Simulation summary

crystal	space group	system	functional	remark	result	observed
Ti3NbZn2	Cmmm	-	r²SCAN	-	principal EFG component V_zz at the Nb site -2.12 ×10²¹ V/m²; η of the EFG at Nb 0.84; Nb NQCC (absolute value) 16.4 MHz; position of the highest-frequency peak in the niobium NQR spectrum 2.57 MHz	-
TlCsI2	#160	-	GGA-PBEsol	-	static dielectric constant ε_0 9.8	-
Ti8ON4	R-3m	-	r²SCAN	-	magnetization M 0.00 Bohr magnetons per atom	-
PbRa2Se3	#71	-	r2SCAN+rVV10	-	principal EFG component V_zz at the Ra site 5.03 ×10²¹ V/m²; η of the EFG at Ra 0.95; principal EFG component V_zz at the Pb site 10.4 ×10²¹ V/m²; η of the EFG at Pb 0.18	-
ordered Sr0.75Ca0.25Ag	#123	In_Ag center, on 1 of 16 sublattice sites	GGA-PBEsol	-	DOS within ~0.4 eV of E_F 0.674 states/eV per atom	-
Pt (111) on Y2SiO5 (11-1)	-	-	r2SCAN+rVV10 with HSE06 band edges	this method failed a lab check: a barrier's change between two metals on one substrate	n-type SBH 3.73 eV; p-type SBH 2.83 eV	-
CuPdSr	#187	-	r²SCAN	-	heat of formation -0.36 eV per atom	-
TiCsF4	#129	-	r2SCAN+U	-	mean Bader effective charge Q_B of Cs 0.94 e; mean Bader effective charge Q_B of Ti 2.21 e; mean Bader effective charge Q_B of F -0.79 e	-
In2CdCl2F2	#12	-	r2SCAN+rVV10	-	principal EFG component V_zz at the Cl site -4.41 ×10²¹ V/m²; η of the EFG at Cl 0.82; Cl NQCC (absolute value) 8.72 MHz; position of the highest-frequency peak in the chlorine NQR spectrum 4.82 MHz; principal EFG component V_zz at the F site 1.59 ×10²¹ V/m²; η of the EFG at F 0.86	-
Ga2Ag2GeO6	#12	temp. 300 K	r²SCAN	-	lattice thermal conductivity 17 W/m-K; lattice thermal conductivity κ_pure of isotopically pure material 17 W/m-K; lattice thermal conductivity κ_L for 100 nm grains 9.8 W/m-K; phonon thermal diffusivity 6.8 mm²/s; volumetric heat capacity at constant volume 2.50 MJ/(m³ K); heat-capacity-weighted mean anharmonic linewidth relative to frequency (%) 1.7	-
cubic lanthanum oxide fluoride	#216	-	PET-OMat-S (machine-learned potential)	-	softest optical mode frequency at q = 0 (negative if unstable) 219.6 cm^-1; mean κ_lat (T = 300 K) 6.497 W/m-K; isotopically pure lattice thermal conductivity κ_pure at 300 K, averaged over x, y and z 6.498 W/m-K	-
K3Tm3US8	R-3m	-	HSE	4f levels left out	computed electronic band gap 2.76 eV	-
CaKCsH4	#107	-	r²SCAN	-	basal-plane hole effective mass 1.3 m₀; c-axis hole mass m_h,c 6.6 m₀	-
Co2YB2	#139	-	the RPA on the volume (on r2SCAN's orbitals)	-	equilibrium volume V_0 within the random phase approximation (RPA) 11.84 Å³ per atom	volume = 11.84 Å³/atom (diffraction)
RbPbVO4	P21/m	-	r²SCAN	-	electron effective mass m_n* (density of states) 8.7 m₀; conduction-band effective DOS at 300 K 6.4e+20 cm⁻³; energy separation between the two lowest conduction bands 0.00 eV; effective mass of holes 2.7 m₀; density of states effective mass of holes 5.3 m₀; effective density of states for holes at T = 300 K 3.1e+20 cm⁻³	-
HfP2S6	#146	-	r2SCAN+rVV10 shifted to the HSE06 gap	-	ordinary refractive index at 589 nm 2.77; n_c(589 nm) 2.46	-
Na2K2SeS	#99	-	r2SCAN+rVV10	-	ΔE_hull 14 meV per atom; crystal binding energy relative to isolated atoms 2.95 eV per atom; volumetric mass density 2.43 g/cm³	-
ZnCu2Hf2	#127	-	r²SCAN	-	per-atom electron population of the occupied Hf(5d) states 3.3; centre of gravity of the occupied Hf 5d states with respect to the Fermi energy -2.22 eV; per-atom electron population of the occupied Cu(3d) states 9.6; centre of gravity of the occupied Cu 3d states with respect to the Fermi energy -3.88 eV; per-atom electron population of the occupied Zn(3d) states 9.9; centre of gravity of the occupied Zn 3d states with respect to the Fermi energy -7.04 eV	-
hexagonal CoMnGe	#194	+3% uniaxial deformation along [11-20]	DFT-LDA	-	DOS within ~0.2 eV of E_F 0.900 states/eV per atom; degree of spin polarisation around E_F -13.91 %; highest spin moment of any atom 2.639 μ_B; strain energy 8.112 meV per atom; uniaxial stress (tension positive) 7.432 GPa	CoMnGe (hexagonal Ni2In-type, P63/mmc): ordered moment = 2.4 μB (for Mn, NMR)
ZnPdMgY	#216	-	r²SCAN	-	dip position in the reflection spectrum 470 nm; reflectivity at the dip 21 %	-
CoSi2 (111) on CaF2 (111)	-	-	r2SCAN+rVV10 with HSE06 band edges	this method failed a lab check: a barrier's change between two metals on one substrate	n-type SBH 3.08 eV; p-type SBH 6.42 eV	-
AlBN2	#115	-1% (001) biaxial strain	r²SCAN	-	mean atomic volume 7.9 Å³ per atom	-
HfAuSi	C2/m	-	r²SCAN	-	CIELAB lightness 77; color coordinate a* -2; CIELAB yellow-blue coordinate b* 2; C* (CIELAB color) 3	-
amorphous Si54La40Ti6 oxide	-	-	r2SCAN+rVV10	a learned potential made the glass; this method failed its lab check; its conductivities tend to be low	Allen–Feldman thermal conductivity κ_AF at T = 600 K 0.748 W/m-K	-
ThAlTlS4	#11	-	r2SCAN+SOC	-	spin-orbit-induced spin splitting in the valence band 0.00 meV; k-linear spin-splitting coefficient of the valence band 0.00 eV Å; conduction-band spin splitting Δ_c 0.00 meV; linear spin-splitting coefficient of the conduction band 0.00 eV Å	-
PdGeS	#29	-	r2SCAN+SOC	The undoped crystal's own electrons and holes change the coefficient by 10 μV/K or more up to 10¹⁸ per cm³ at 300 K, up to 10¹⁹ at 600 K and up to 10²⁰ at 900 K, and the second set's often at heavier doping and lower temperature too. Those values, of which some even have their sign reversed, hang on the gap, and on giving electrons and holes the same relaxation time. r2SCAN usually makes a gap too narrow. HSE06 gives these bands a gap of 0.46 eV	intrinsic carrier density at 300 K 8.2e+16 cm⁻³; intrinsic carrier density at 600 K 3.6e+18 cm⁻³; intrinsic carrier density at 900 K 2e+19 cm⁻³	-
InHgPS	#160	-	r²SCAN	-	softest optical mode frequency at q = 0 (negative if unstable) 29.33 cm^-1	-
GeB3	#74	-	r2SCAN+SOC	-	undoped Seebeck coefficient at 900 K in the density-of-states scattering model -884 μV/K	-
C11H10N2O3	#11	-	r2SCAN+rVV10 shifted to the HSE06 gap	-	computed absorption threshold measured from the band-gap energy 0.62 eV; direct optical absorption onset E_onset at 10 μm⁻¹ 3.39 eV; direct optical absorption coefficient α at λ = 589 nm 0.00 per μm; photovoltaic efficiency limit of a 0.5 μm film from direct optical transitions 2.2 %	-
SnCuZr4C2	#187	-	MACE-MPA-0 (machine-learned potential)	-	softest optical mode frequency at q = 0 (negative if unstable) 52.63 cm^-1	-
Ni7GeP2	I4/mmm	-	r²SCAN	-	magnetic polarization J 0.055 T; spin polarization of the density of states at the Fermi level 11 %	-
Pm-3m AuZn(110) on F-43m YNiBi(110)	-	-	r2SCAN+rVV10	-	shortest interatomic distance across the interface 2.49 Å; interfacial dipole energy 1.37 eV	-